Simulation summary

SrGeS$_{2}$ in Pm by HSE06 hybrid DFT → computed band gap 1.40 eV
FeInO$_{3}$ in R32 by HSE06 hybrid DFT → computed band gap 3.73 eV
Fe$_{3}$Co$_{4}$Pt in P4/mmm by r2SCAN meta-GGA → computed band gap 0.00 eV
YZn8 in I4/mmm by r2SCAN meta-GGA → computed band gap 0.00 eV
ZrZnGe in Pnma by r2SCAN meta-GGA → computed band gap 0.00 eV
Cs$_{3}$LiSc$_{2}$Cl$_{9}$ in P$\bar{3}$m1 by HSE06 hybrid DFT → computed band gap 0.00 eV
Zn3GaAsS3 in Pmm2 by G0W0 with spin-orbit coupling → computed band gap 2.54 eV
Cu2TlAlSe3S in P1 by TASK → computed band gap 0.37 eV
Mg$_{x}$Pd$_{1-x}$F$_{2}$ (x = 0.25) in P4$_{2}$/mnm, substitutionally disordered alloy by HSE06 hybrid DFT → computed band gap 3.35 eV
Sr$_{2}$CuAuSb$_{2}$ in P$\bar{6}$m2 by HSE06 hybrid DFT → computed band gap 0.20 eV
RbBa$_{2}$P$_{5}$O$_{15}$ in Pc, r²SCAN-relaxed geometry by HSE06 hybrid DFT → computed band gap 7.14 eV
Li$_{2}$PbGeS$_{4}$ in I$\bar{4}$2m by r²SCANh → computed band gap 3.17 eV; vs measured: band gap = 2.41 eV (tetragonal)
CaMgC$_{4}$ in Cmmm by DD-r²SCANH → computed band gap 4.42 eV
Ba2AuAs3 in Fmmm by HSE06 hybrid DFT → computed band gap 0.00 eV
C7H8BrCuNO in P-1 by r²SCAN+rVV10 → computed band gap 1.61 eV
Re2SSeTe2 in R3m by HISS → computed band gap 0.00 eV
Ag2CdSiSeTe3 in Cm, -2.4% biaxial strain in the (100) plane by HSE06 hybrid DFT → computed band gap 1.21 eV
(Bi$_{x}$Fe$_{1-x}$)$_{2}$S$_{3}$ (x = 0.9585) in Pnma, substitutionally disordered alloy by HSE06 hybrid DFT → computed band gap 1.58 eV
BaCuPuTe$_{4}$ in P2$_{1}$/m by r²SCAN+rVV10 → computed band gap 0.00 eV
NpSe$_{2}$Br$_{2}$ in C2/m by HSE06 hybrid DFT → computed band gap 1.53 eV
In$_{2}$CrZr$_{2}$Se$_{6}$ in C2/m by HSE06 hybrid DFT → computed band gap 0.41 eV
C16 Zr$_{2}$Ni in I4/mcm, ε_[110] = +1.5%, uniaxial by r2SCAN meta-GGA → computed band gap 0.00 eV; vs measured: unstrained Zr2Ni (I4/mcm): band gap = 0 eV (a metal, no gap)
SrPd$_{5}$Ga$_{2}$ in Immm, -1.2% (100) biaxial strain by SOGGA11 → computed band gap 0.00 eV
BaCu2As2 in P4/nmm, +3.6% shear strain between [001] and [100] by HSE03 → computed band gap 0.00 eV